crystal, space group, functional, remark, result, observed
Cu₂ScInO₄, P3̄m1, r2SCAN, -, optical dielectric constant 5.25; ε_0 − ε_∞ 5.29; real part of the refractive index 2.29; birefringence Δn 0.203; reflectance R (hν < E_g) 0.154; α_e 14.8 Å³ per formula unit, -
PtAu₃, C2/m, r2SCAN, -, rigidity modulus 25.1 GPa; elastic modulus (E) 71.9 GPa; Poisson's ratio σ 0.43; density ρ 19.3 g/cc; inverse volume compressibility 179 GPa; A^U 2.1, -
C₂₂H₂₆CdN₈O₆, P1̄, r²SCAN+rVV10, -, hull distance 274 meV/atom; cohesion energy 4.73 eV per atom; density ρ 1.79 g/cc, -
ZnIn5S8, F-43m, r2SCAN, "metallic, and in good metals electrons carry most of the heat", electron thermal conductivity k_e at 300 K (WF law) 10 W/m·K; Pugh ratio (K/G) 3.56; longitudinal elastic wave velocity (v_l) 4.52 km/s; transverse elastic wave velocity v_t 2.04 km/s; Debye sound velocity v_D 2.30 km/s; T_Debye 242 K; minimum lattice thermal conductivity 0.60 W/m·K, -
Nb₁₄WRh, Cmmm, r2SCAN, -, bandwidth of hyperbolic dispersion 0.00 eV; average interband ε₂ between 800 and 2500 nm 47, -
YAgSe2, P212121, r2SCAN, -, V_zz(Ag) 6.49 ×10²¹ V/m²; Ag-site field-gradient asymmetry parameter 0.15; V_zz(Y) -0.92 ×10²¹ V/m²; Y-site field-gradient asymmetry parameter 0.95, -
BaMnO₃, P6₃mc, optB88-vdW, without LO-TO splitting, highest phonon wavenumber at q = 0 (without LO–TO splitting) 650 cm-1, "highest zone-centre phonon 660 cm⁻¹ (single crystal, 295 K, Raman)"
CuBrCl, Cmc21, r²SCAN+rVV10, -, hull distance 5 meV/atom; cohesion energy 2.92 eV per atom; density ρ 4.27 g/cc, -